DFT results

BEEF-vdW run on Ti7Ni in Im-3m finished: bulk modulus B0 = 114 GPa
DFT (r2SCAN) run on Zr3NiIr2Zn2In in Amm2 finished: bulk modulus B0 = 154 GPa
DFT (r2SCAN) run on Al2CGa in P-3m1, #164 finished: bulk modulus B0 = 112 GPa
DFT (r2SCAN) run on Nb10Ga6N in P-31m finished: bulk modulus B0 = 184 GPa
r²SCAN+rVV10 run on CaSn(H2PO2)6 in R-3 finished: bulk modulus B0 = 17 GPa
DFT (r2SCAN) run on CuScSe3Sr in P21/m, #11 finished: bulk modulus B0 = 55 GPa
DFT (r2SCAN) run on CaGaInMg in F-43m, #216 finished: bulk modulus B0 = 43 GPa
DFT (r2SCAN) run on Ca3LaZn8 in R3m finished: bulk modulus B0 = 55 GPa
DFT (r2SCAN) run on Ta2AlC MAX phase in P63/mmc finished: bulk modulus B0 = 208 GPa; vs experiment: bulk modulus 251 GPa (by compression in a diamond-anvil cell)
DFT (r2SCAN) run on Ga4Al2Bi in C2/m finished: bulk modulus B0 = 53 GPa
DFT (r2SCAN) run on Rh4Sn4Sr3 in I-43m, #217 finished: bulk modulus B0 = 86 GPa
DFT (r2SCAN) run on Pd5Au2Sn in I4/mmm finished: bulk modulus B0 = 168 GPa